DFT results

r2SCAN+rVV10 run on Na2Ba9Sn3O4 (sodium barium tin oxide) in Cmmm, (021) surface finished: E_surf = 0.60 J m⁻²
r2SCAN+U run on Ba2CrZrO6 (barium chromium zirconium oxide) in I4/mmm finished: avg. Bader charge (Ba) = 1.57 e, avg. Bader charge (Cr) = 2.10 e, avg. Bader charge (Zr) = 2.59 e, avg. Bader charge (O) = -1.31 e
DFT (r2SCAN) run on VRuP (vanadium ruthenium phosphide) in F-43m finished: minimum optical phonon frequency ω_min at the Γ point (imaginary modes negative) = 257.0 1/cm, relative permittivity ε_r (electronic contribution, averaged over directions) = 24.57, orientation-averaged phonon thermal conductivity at room temperature = 44.79 W/(m·K), average lattice thermal conductivity of the isotopically pure crystal at room temperature = 48.52 W/(m·K), n_∞ (orientational average) = 4.957, n_e − n_o = 0.000
hybrid DFT (HSE06) run on Ba2BiMnTe5 (barium bismuth manganese telluride) in Cmc21 finished: computed band gap in one spin channel = 2.02 eV
DFT (r2SCAN) run on C13H16F3NO in P-1 finished: r2SCAN E_g w/o SOC = 4.13 eV
r2SCAN with HSE06 band edges run on tetragonal GeO2, manganese substituting for germanium finished: E_ZPL (hole capture, initial charge -1) = 3.20 eV, relaxation energy E_rel (hole capture, initial charge -1) = 0.95 eV, mean energy of the phonons coupled to hole capture by a centre of charge -1 = 88 meV, Huang–Rhys factor (lower bound) for hole capture in the -1 charge state = 10.8, classical nonradiative hole-trapping barrier (defect charge -1 before capture) = 1.33 eV, free-to-bound emission peak (radiative hole capture, initial q = -1) = 2.25 eV
HSE06+D3(BJ) run on C4H6AuF6N2P in Pa-3, uniaxial ε_[110] = +2%, ε_⊥ = 0 (remark: doubtful: the cells may differ in a second way, such as a distortion that only some of them made, so their differences needn't come from the stated change) finished: computed smallest valence-to-conduction band gap at the same k-point = 5.944 eV
DFT (r2SCAN) run on PtF4 (platinum fluoride) in Fdd2 finished: peak electromechanical coupling k² of the shear thickness mode = 1.4 %, maximum e_31,f of a clamped film = 0.15 C/m2, max. energy harvesting FoM = 0.7 GPa
rVV10 run on CoSi2 (cobalt silicide) in P4/mmm finished: average volume per atom = 12.9 Å³/atom; vs experiment: CoSi2 (Fm-3m): volume 12.87 Å³/atom (diffraction)
HSE06+SOC run on Ag3PO4 in C2/c finished: intrinsic Seebeck coefficient along the direction of highest electrical conductivity at 900 K = -584 μV K⁻¹, thermoelectric power of the undoped crystal along its second-best conducting axis at 900 K = -676 μV K⁻¹, thermoelectric power of the undoped crystal along its least conducting principal axis at 900 K = -594 μV K⁻¹
DFT (PBEsol) run on Ag3AsS2Te2 in C2 finished: computed smallest valence-to-conduction band gap at the same k-point = 0.395 eV
DFT (r2SCAN) run on Ir3Si2Al in P4/mmm (remark: without LO-TO splitting) finished: highest-frequency Γ mode without LO–TO splitting = 446 1/cm
r2SCAN+rVV10 run on SrHI in P4/nmm, at 300 K finished: κ_L = 2.6 W/(m·K), lattice contribution to thermal conductivity in the isotopically pure limit = 2.6 W/(m·K), lattice thermal conductivity at a grain size of 100 nm = 2.1 W/(m·K), lattice thermal diffusivity = 2.2 mm²/s, volumetric heat capacity at constant volume = 1.21 MJ/(m³ K), anharmonic phonon line width in % of frequency (heat-capacity-weighted average) = 2.8
r2SCAN with HSE06 band edges run on Mg2Ti3O8 (magnesium titanium oxide) in P63mc, fluorine substituting for oxygen, Wyckoff 6c, x = 0.16, y = 0.84, z = 0.27 (remark: further charges may be stable) finished: (1+/0) level relative to the valence band maximum = 3.56 eV, donor ionization energy (1+/0) = 0.83 eV
DFT (r2SCAN) run on (11-1) Sn2OF5 surface in C2/m, outermost layer F, subsurface SnO, from the bulk band edges finished: surface ionisation energy = 8.56 eV
DFT (r2SCAN) run on CaPd3As (calcium palladium arsenide) in Imma finished: reflectivity (450 nm) = 52 %, reflectivity (550 nm) = 53 %, reflectivity (633 nm) = 56 %, reflectivity (650 nm) = 57 %